tetragonal TiH2: theory against experiment

Density: calculated: DFT-r2SCAN 3.89 g/cm³; DFT-PBE 3.841 g/cm³; derived from the RPA on the volume (on r2SCAN's orbitals) 3.86 g/cm³; DFT-PBEsol 3.968 g/cm³; r2SCAN+rVV10 3.91 g/cm³ | measured: 3.91 g/cm³ (face-centred tetragonal); 3.9 g/cm³ (tetragonal); 3.779 g/cm³ (tetragonal, 79 K)
Formation energy: calculated: PET-OMat-S (machine-learned potential) -0.508 eV/atom; SevenNet-l3i5 (machine-learned potential) -0.49 eV/atom; r2SCAN+rVV10 -0.569 eV/atom; PET-OMAD-S (machine-learned potential) -0.596 eV/atom; DFT-PBEsol -0.596 eV/atom; LAK -0.493 eV/atom; rev-vdW-DF2 -0.526 eV/atom; the RPA on formation and cohesion (on PBE's orbitals) -0.45 eV/atom; DFT-r2SCAN -0.544 eV/atom; DFT-PBE -0.494 eV/atom | measured: -144.3 kJ/mol, or -0.4985 eV/atom (formation enthalpy, 298.15 K); -144 kJ/mol, or -0.499 eV per atom (formation enthalpy, the most negative of five values that differ by 15%)
Bulk modulus: calculated: DFT-PBE 140.4 GPa; DFT-r2SCAN 149 GPa; DFT (LDA) 158.7 GPa; DFT-PBEsol 150.7 GPa; PET-OMat-S (machine-learned potential) 129.9 GPa; PET-OMAD-S (machine-learned potential) 138.8 GPa; SevenNet-l3i5 (machine-learned potential) 159.7 GPa | measured: 142 GPa (powder, synchrotron X-ray diffraction to 90 GPa); 146 GPa (powder, synchrotron X-ray diffraction in a diamond anvil cell to 34 GPa)
Entropy at 300 K: calculated: PET-OMAD-S (machine-learned potential) 27.63 J/(K mol TiH2); DFT (LDA) 26.23 J/(K mol TiH2); DFT-PBEsol 27.02 J/(K mol TiH2) | measured: 29.7 J/(mol K) (standard entropy, 298.15 K)
Lattice constant c: calculated: DFT-r2SCAN 4.173 Å; DFT-PBE 4.205 Å; DFT-PBEsol 4.135 Å | measured: 4.391 Å; 4.267 Å (diffraction); 4.27 Å (80 K)